First-principles data

Compound & Symmetry & Theory & Result & observed \\
\hline
monoclinic MnV$_{3}$P$_{4}$O$_{16}$ & Pm & DFT-r2SCAN & energy above the hull (EAH) 36 meV/atom; cohesive energy E$_{c}$ 5.63 eV atom⁻¹; D(E$_{F}$) 0.21 per eV per atom; bare linear specific-heat coefficient γ$_{b}$ 12.0 mJ/(mol K²); calculated density 3.53 g cm⁻³ & - \\
tetragonal Ir$_{2}$VNb$_{5}$ & P$\bar{4}$m2 & DFT-r2SCAN & energy above the hull (EAH) 33 meV/atom; cohesive energy E$_{c}$ 6.85 eV atom⁻¹; D(E$_{F}$) 0.56 per eV per atom; bare linear specific-heat coefficient γ$_{b}$ 10.48 mJ/(mol K²); calculated density 11.32 g cm⁻³; heat of formation with spin-orbit effects included -0.478 eV atom⁻¹ & - \\
monoclinic RhCu$_{5}$Br$_{12}$ & C2/m & r2SCAN+U+rVV10 & energy above the hull (EAH) 15 meV/atom; D(E$_{F}$) 0.21 per eV per atom; bare linear specific-heat coefficient γ$_{b}$ 8.8 mJ/(mol K²); calculated density 5.23 g cm⁻³ & - \\
orthorhombic Ni$_{2}$Y$_{6}$Te & Immm & DFT-r2SCAN & energy above the hull (EAH) 99 meV/atom; cohesive energy E$_{c}$ 4.47 eV atom⁻¹; D(E$_{F}$) 0.78 per eV per atom; bare linear specific-heat coefficient γ$_{b}$ 16.65 mJ/(mol K²); calculated density 5.48 g cm⁻³; heat of formation with spin-orbit effects included -0.439 eV atom⁻¹ & - \\
MgAg14Sn & P4/mmm & DFT-r2SCAN & energy above the hull (EAH) 13 meV/atom; cohesive energy E$_{c}$ 2.84 eV atom⁻¹; D(E$_{F}$) 0.23 per eV per atom; bare linear specific-heat coefficient γ$_{b}$ 8.8 mJ/(mol K²); calculated density 9.70 g cm⁻³; heat of formation with spin-orbit effects included -0.019 eV atom⁻¹ & - \\
tetragonal Pt$_{3}$RhNi$_{2}$ & P4/mmm & DFT-r2SCAN & energy above the hull (EAH) 11 meV/atom; cohesive energy E$_{c}$ 5.39 eV atom⁻¹; D(E$_{F}$) 0.99 per eV per atom; bare linear specific-heat coefficient γ$_{b}$ 13.98 mJ/(mol K²); calculated density 16.34 g cm⁻³; heat of formation with spin-orbit effects included -0.088 eV atom⁻¹ & - \\
NaCl-type cerium phosphide (CeP) & - & r2SCAN+rVV10 & energy above the hull (EAH) 0.0 meV/atom; cohesive energy E$_{c}$ 5.68 eV atom⁻¹; D(E$_{F}$) 1.22 per eV per atom; bare linear specific-heat coefficient γ$_{b}$ 5.76 mJ/(mol K²); calculated density 5.55 g cm⁻³ & density 5.506 g/cm³ (X-ray) \\
PuGe3 & Pm-3m & DFT-r2SCAN & energy above the hull (EAH) 16 meV/atom; cohesive energy E$_{c}$ 4.11 eV atom⁻¹; D(E$_{F}$) 0.79 per eV per atom; bare linear specific-heat coefficient γ$_{b}$ 7.44 mJ/(mol K²); calculated density 9.94 g cm⁻³; heat of formation with spin-orbit effects included -0.383 eV atom⁻¹ & density 10.07 g/cm³ (AuCu3 type, X-ray) \\
orthorhombic Ag$_{3}$Ba$_{2}$Te$_{4}$ & Cmce & r2SCAN+rVV10 & energy above the hull (EAH) 25 meV/atom; cohesive energy E$_{c}$ 3.65 eV atom⁻¹; D(E$_{F}$) 0.06 per eV per atom; bare linear specific-heat coefficient γ$_{b}$ 1.35 mJ/(mol K²); calculated density 7.03 g cm⁻³; heat of formation with spin-orbit effects included -0.977 eV atom⁻¹ & - \\
SbAs2P & P4mm & DFT-r2SCAN & energy above the hull (EAH) 119 meV/atom; cohesive energy E$_{c}$ 2.80 eV atom⁻¹; D(E$_{F}$) 0.10 per eV per atom; bare linear specific-heat coefficient γ$_{b}$ 0.92 mJ/(mol K²); calculated density 5.67 g cm⁻³; heat of formation with spin-orbit effects included 0.120 eV atom⁻¹ & - \\
Sc3Mg8 & R-3m & DFT-r2SCAN & energy above the hull (EAH) 13 meV/atom; cohesive energy E$_{c}$ 2.36 eV atom⁻¹; D(E$_{F}$) 0.56 per eV per atom; bare linear specific-heat coefficient γ$_{b}$ 14.5 mJ/(mol K²); calculated density 2.20 g cm⁻³ & - \\
trigonal Zn$_{12}$Au$_{7}$La$_{2}$ & P$\bar{3}$ & DFT-r2SCAN & energy above the hull (EAH) 48 meV/atom; cohesive energy E$_{c}$ 2.75 eV atom⁻¹; D(E$_{F}$) 0.40 per eV per atom; bare linear specific-heat coefficient γ$_{b}$ 19.7 mJ/(mol K²); calculated density 10.41 g cm⁻³; heat of formation with spin-orbit effects included -0.411 eV atom⁻¹ & - \\
tetragonal MgYSr$_{2}$ & P4mm & DFT-r2SCAN & energy above the hull (EAH) 95 meV/atom; cohesive energy E$_{c}$ 2.32 eV atom⁻¹; D(E$_{F}$) 0.87 per eV per atom; bare linear specific-heat coefficient γ$_{b}$ 8.16 mJ/(mol K²); calculated density 2.95 g cm⁻³ & - \\
NiAs-type PtSn & P63/mmc & DFT-r2SCAN & energy above the hull (EAH) 0.0 meV/atom; cohesive energy E$_{c}$ 5.08 eV atom⁻¹; D(E$_{F}$) 0.34 per eV per atom; bare linear specific-heat coefficient γ$_{b}$ 1.62 mJ/(mol K²); calculated density 12.84 g cm⁻³; heat of formation with spin-orbit effects included -0.572 eV atom⁻¹ & density 13.18 g/cm³ (niggliite, nickeline group), formation enthalpy -117.2 kJ/mol, or -0.6071 eV/atom (298 K, direct calorimetry) \\
monoclinic Pt$_{8}$YP$_{2}$ & C2/m & DFT-r2SCAN & energy above the hull (EAH) 0.0 meV/atom; cohesive energy E$_{c}$ 5.83 eV atom⁻¹; D(E$_{F}$) 0.40 per eV per atom; bare linear specific-heat coefficient γ$_{b}$ 10.4 mJ/(mol K²); calculated density 15.94 g cm⁻³; heat of formation with spin-orbit effects included -0.673 eV atom⁻¹ & - \\
rhombohedral TiSb$_{3}$S$_{8}$ & R$\bar{3}$m & r2SCAN+rVV10 & energy above the hull (EAH) 61 meV/atom; cohesive energy E$_{c}$ 3.68 eV atom⁻¹; D(E$_{F}$) 0.26 per eV per atom; bare linear specific-heat coefficient γ$_{b}$ 7.2 mJ/(mol K²); calculated density 4.05 g cm⁻³; heat of formation with spin-orbit effects included -0.518 eV atom⁻¹ & - \\
Nb2Mn21C6 & Fm-3m & DFT-r2SCAN & energy above the hull (EAH) 148 meV/atom; cohesive energy E$_{c}$ 4.35 eV atom⁻¹; D(E$_{F}$) 0.59 per eV per atom; bare linear specific-heat coefficient γ$_{b}$ 40.0 mJ/(mol K²); calculated density 7.43 g cm⁻³ & - \\
CuAu2Br6 & P21/c & r2SCAN+rVV10 & energy above the hull (EAH) 23 meV/atom; cohesive energy E$_{c}$ 2.51 eV atom⁻¹; D(E$_{F}$) 0.06 per eV per atom; bare linear specific-heat coefficient γ$_{b}$ 1.35 mJ/(mol K²); calculated density 6.43 g cm⁻³; heat of formation with spin-orbit effects included -0.211 eV atom⁻¹ & - \\
tetragonal Sn$_{3}$InAg$_{4}$La$_{2}$ & P$\bar{4}$m2 & DFT-r2SCAN & energy above the hull (EAH) 23 meV/atom; cohesive energy E$_{c}$ 3.62 eV atom⁻¹; D(E$_{F}$) 0.36 per eV per atom; bare linear specific-heat coefficient γ$_{b}$ 8.6 mJ/(mol K²); calculated density 8.01 g cm⁻³; heat of formation with spin-orbit effects included -0.468 eV atom⁻¹ & - \\
monoclinic Bi$_{2}$RhCa$_{8}$ & C2/m & DFT-r2SCAN & energy above the hull (EAH) 106 meV/atom; cohesive energy E$_{c}$ 2.94 eV atom⁻¹; D(E$_{F}$) 0.38 per eV per atom; bare linear specific-heat coefficient γ$_{b}$ 9.9 mJ/(mol K²); calculated density 3.94 g cm⁻³; heat of formation with spin-orbit effects included -0.502 eV atom⁻¹ & - \\
Sr2InGa & P4/mmm & DFT-r2SCAN & energy above the hull (EAH) 68 meV/atom; cohesive energy E$_{c}$ 2.67 eV atom⁻¹; D(E$_{F}$) 0.31 per eV per atom; bare linear specific-heat coefficient γ$_{b}$ 2.92 mJ/(mol K²); calculated density 4.74 g cm⁻³ & - \\
Y2Rh3IrSi4 & P-4m2 & DFT-r2SCAN & energy above the hull (EAH) 64 meV/atom; cohesive energy E$_{c}$ 6.16 eV atom⁻¹; D(E$_{F}$) 0.53 per eV per atom; bare linear specific-heat coefficient γ$_{b}$ 12.4 mJ/(mol K²); calculated density 8.00 g cm⁻³; heat of formation with spin-orbit effects included -1.123 eV atom⁻¹ & - \\
tetragonal Pt$_{4}$Co$_{5}$ & I4/mmm & DFT-r2SCAN & energy above the hull (EAH) 22 meV/atom; cohesive energy E$_{c}$ 5.26 eV atom⁻¹; D(E$_{F}$) 0.78 per eV per atom; bare linear specific-heat coefficient γ$_{b}$ 16.47 mJ/(mol K²); calculated density 15.23 g cm⁻³; heat of formation with spin-orbit effects included -0.100 eV atom⁻¹ & - \\
tetragonal ZnRuZr$_{6}$ & I4/mmm & DFT-r2SCAN & energy above the hull (EAH) 45 meV/atom; cohesive energy E$_{c}$ 5.45 eV atom⁻¹; D(E$_{F}$) 0.71 per eV per atom; bare linear specific-heat coefficient γ$_{b}$ 13.36 mJ/(mol K²); calculated density 7.23 g cm⁻³ & - \\
tetragonal GaNi$_{9}$Nb$_{2}$ & P4/mmm & DFT-r2SCAN & energy above the hull (EAH) 42 meV/atom; cohesive energy E$_{c}$ 5.05 eV atom⁻¹; D(E$_{F}$) 0.65 per eV per atom; bare linear specific-heat coefficient γ$_{b}$ 18.4 mJ/(mol K²); calculated density 9.25 g cm⁻³ & - \\
trigonal Zn$_{8}$Nb$_{3}$Hf & P3m1 & DFT-r2SCAN & energy above the hull (EAH) 15 meV/atom; cohesive energy E$_{c}$ 3.35 eV atom⁻¹; D(E$_{F}$) 0.49 per eV per atom; bare linear specific-heat coefficient γ$_{b}$ 13.8 mJ/(mol K²); calculated density 8.98 g cm⁻³; heat of formation with spin-orbit effects included -0.231 eV atom⁻¹ & - \\
tetragonal Ga$_{4}$AuMg$_{5}$ & P4/mmm & DFT-r2SCAN & energy above the hull (EAH) 50 meV/atom; cohesive energy E$_{c}$ 2.55 eV atom⁻¹; D(E$_{F}$) 0.32 per eV per atom; bare linear specific-heat coefficient γ$_{b}$ 7.6 mJ/(mol K²); calculated density 5.40 g cm⁻³; heat of formation with spin-orbit effects included -0.219 eV atom⁻¹ & - \\
orthorhombic Al$_{5}$IrFe$_{4}$ & Pmmm & DFT-r2SCAN & energy above the hull (EAH) 76 meV/atom; cohesive energy E$_{c}$ 4.73 eV atom⁻¹; D(E$_{F}$) 0.27 per eV per atom; bare linear specific-heat coefficient γ$_{b}$ 6.4 mJ/(mol K²); calculated density 7.24 g cm⁻³; heat of formation with spin-orbit effects included -0.355 eV atom⁻¹ & - \\
monoclinic AlRh$_{2}$Ca$_{2}$ & C2/c & DFT-r2SCAN & energy above the hull (EAH) 10 meV/atom; cohesive energy E$_{c}$ 4.39 eV atom⁻¹; D(E$_{F}$) 0.39 per eV per atom; bare linear specific-heat coefficient γ$_{b}$ 4.55 mJ/(mol K²); calculated density 5.01 g cm⁻³ & - \\
tetragonal Cu$_{4}$Ni$_{2}$Sr & I4/mmm & DFT-r2SCAN & energy above the hull (EAH) 128 meV/atom; cohesive energy E$_{c}$ 3.73 eV atom⁻¹; D(E$_{F}$) 0.54 per eV per atom; bare linear specific-heat coefficient γ$_{b}$ 8.96 mJ/(mol K²); calculated density 7.77 g cm⁻³ & - \\
orthorhombic Sn$_{3}$WNb$_{12}$ & Pmmm & DFT-r2SCAN & energy above the hull (EAH) 0.0 meV/atom; cohesive energy E$_{c}$ 6.13 eV atom⁻¹; D(E$_{F}$) 0.84 per eV per atom; bare linear specific-heat coefficient γ$_{b}$ 31.5 mJ/(mol K²); calculated density 9.34 g cm⁻³; heat of formation with spin-orbit effects included -0.193 eV atom⁻¹ & - \\
monoclinic ZrTeSe$_{2}$ & P2$_{1}$/m & r2SCAN+rVV10 & energy above the hull (EAH) 46 meV/atom; cohesive energy E$_{c}$ 4.60 eV atom⁻¹; D(E$_{F}$) 0.05 per eV per atom; bare linear specific-heat coefficient γ$_{b}$ 0.44 mJ/(mol K²); calculated density 6.08 g cm⁻³; heat of formation with spin-orbit effects included -1.130 eV atom⁻¹ & - \\